Reported measurements

As measured, CeSn3 (Pm-3m, Z = 1, powder, 293 K, X-ray diffraction) is found to have a unit-cell volume of 105.2 Å³. KSmH4N4O14 (Pna21, Z = 4, 293 K, diffraction) was studied experimentally, and its unit-cell volume equals 1187 Å³. Cu2Se (berzelianite, approximately C1 type, Fm-3m, 12 atoms per cell) was studied experimentally, and its unit-cell volume equals 199.2 Å³. As measured, Ca2Sb2S5 (P21/c, Z = 4, diffraction) is found to have a unit-cell volume of 911.8 Å³. ZrC (NaCl type, Fm-3m, Z = 4) was studied experimentally, and its unit-cell volume equals 103 Å³. As measured, EuClO (P4/nmm, 6 atoms per cell) is found to have a unit-cell volume of 105.2 Å³. LuN (rock-salt, Fm-3m, 8 atoms per cell) was studied experimentally, and its unit-cell volume equals 108.3 Å³. As measured, NiIn2S4 (spinel, Fd-3m, Z = 8, 298 K) is found to have a unit-cell volume of 1158 Å³. Zr(WO4)2 (P213, 44 atoms per cell, 298 K, powder X-ray diffraction) was studied experimentally, and its unit-cell volume equals 765.9 Å³. As measured, BaZrO3 (cubic perovskite, Pm-3m, 5 atoms per cell) is found to have a unit-cell volume of 74.04 Å³. As measured, K3Ge4Au (Pmmn, Z = 2) is found to have a unit-cell volume of 482 Å³. SrCu5 (P6/mmm, 6 atoms per cell, diffraction) was studied experimentally, and its unit-cell volume equals 97.27 Å³.